r²SCAN+rVV10 run on SnO2(N2O4) (P21/c) finished: volume = 14 Å³/atom
r²SCAN run on CaCuF6Sr (P-31c) finished: site moments (Cu) = 0.79 μB
BEEF-vdW run on Co2VGa (Fm-3m) finished: energy of formation = -0.3 eV/atom; vs measured: formation enthalpy = -113.6 kJ/mol (powder, 298 K, high-temperature direct synthesis calorimetry)
r²SCAN run on NbSb2Sn2Ti (P4mm) finished: reflectance (450 nm) = 55 %, reflectance (550 nm) = 51 %, reflectance (633 nm) = 51 %, reflectance (650 nm) = 51 %
r²SCAN with HSE06 band edges run on BiO3Sc (R3c), Cl replacing O (ClO) (remark: further charges may be stable) finished: zero phonon line (hole capture at charge -1) = 3.38 eV, relaxation energy (hole capture at charge -1) = 0.79 eV, mean phonon energy (hole capture at charge -1) = 43 meV, lower bound on the Huang Rhys factor (hole capture at charge -1) = 18.4, classical barrier to nonradiative capture (hole capture at charge -1) = 2.12 eV, emission peak if radiative (hole capture at charge -1) = 2.59 eV
r²SCAN run on α-Ca(BH4)2 (Fddd) (remark: has imaginary modes; without LO-TO splitting) finished: top optical phonon = 2471 cm-1
GGA-PBEsol run on O3SiTl (P-31m) finished: lowest optical phonon at the zone centre (negative if imaginary) = 22.29 cm⁻¹
r²SCAN run on IO4Rb (I41/a) finished: energy above hull = 93 meV/atom, cohesive energy = 2.98 eV/atom, density = 4.02 g/cm³, formation energy with spin-orbit coupling = -0.737 eV/atom; vs measured: density = 3.918 g/cm³ (289 K)
r²SCAN run on Al2NiS4 (P4122), at 300 K finished: median free path (heat carriers) = 160 nm, median speed (heat carriers) = 4.3 km/s, median lifetime (heat carriers) = 35 ps
r²SCAN run on In3Pt2Sc3 (P-62m) finished: resistivity times mean free path along worst axis = 23.8 ×10⁻¹⁶ Ω m²
r²SCAN run on F3HK4 (Pm-3m) finished: mean Bader charge (K) = 0.85 e, mean Bader charge (H) = -0.75 e, mean Bader charge (F) = -0.88 e
r²SCAN run on AcCdPO (P4/nmm) finished: mean Bader basin volume (Ac) = 23.4 Å³, mean Bader basin volume (Cd) = 19.1 Å³, mean Bader basin volume (P) = 28.3 Å³, mean Bader basin volume (O) = 14.5 Å³